Q: What does DFT-r2SCAN give for AlY3O (Cmcm)?
A: The average QTAIM charge of Y is 1.25 e, the average QTAIM charge of Al is -2.18 e and the average QTAIM charge of O is -1.57 e.

Task: estimate the DFT-r2SCAN result for TmTaO4 (P2/c) (at 600 K).
Answer: median phonon mean free path for heat conduction 8.3 nm, median speed of heat-carrying phonons 2.7 km s⁻¹ and median phonon scattering time for heat-carrying modes 3.2 ps

In experiments on ScN (Fm-3m), the electronic permittivity is 8.3 (film, spectroscopic ellipsometry).
Q: What does r²SCANh give for cubic scandium nitride?
A: The high-frequency dielectric constant ε∞ is 8.92, the lowest zone-centre optical mode frequency is 306 cm⁻¹ and the top of the phonon spectrum at Γ with the LO–TO correction applied is 684 cm⁻¹.

Task: estimate the PET-OMat-S (machine-learned potential) result for Ni3Nb (Pmmn) (+1.6% biaxial strain in the (010) plane).
Answer: lowest zone-centre optic mode frequency (negative when imaginary) 121.5 cm⁻¹

Task: estimate the the study of a defect (r²SCAN, along one configuration coordinate) result for a Ni-on-Cu substitution (NiCu) in chalcopyrite CuBS2.
Answer: RT width of the acceptor PL band 0.23 eV and defect electron-phonon coupling strength (Huang-Rhys S) 2.9

Q: What does r²SCAN+rVV10 give for PtSr3I3 (P21/m)?
A: The closest Sr–Pt contact distance is 3.00 angstrom and the closest Sr–I contact distance is 3.25 angstrom.

Q: What does EV93 give for Rh4TiHf3Sb4 (P-43m)?
A: The me* is 0.64 m0.

Q: What does DFT-r2SCAN give for Cd2BiNaO4 (I-4m2)?
A: The O 2p orbital occupancy per atom is 5.2 and the O 2p-band center vs. VBM (occupied states) is -3.35 eV.

Measurements on CO2 (Pa-3) find a volume of 14.82 Å³/atom (150 K, diffraction).
Task: estimate the DFT (LDA) result for CO2 (Pnma).
Answer: volume per atom 12.4 Å³ per atom

Q: What does DFT-r2SCAN give for Au2Pd9Y (P4/mmm)?
A: The ε2^inter(0.5 eV) is 84, the ε2^inter(0.75 eV) is 56, the ε2^inter(1 eV) is 40, the ε2^inter(1.25 eV) is 34, the ε2^inter(1.5 eV) is 26 and the ε2^inter(2 eV) is 15.

Q: What does DFT-r2SCAN give for Fe8La3B6 (Fmmm)?
A: The density of states at the Fermi energy is 0.30 per eV per atom.

Task: estimate the r²SCAN+rVV10 result for Tl3YSb2S6 (C2/m).
Answer: effective hole mass along a direction 8° from the a axis 0.56 m0, mh* (8° from c*) 1.0 m0 and b-axis hole mass mh,b 1.1 m0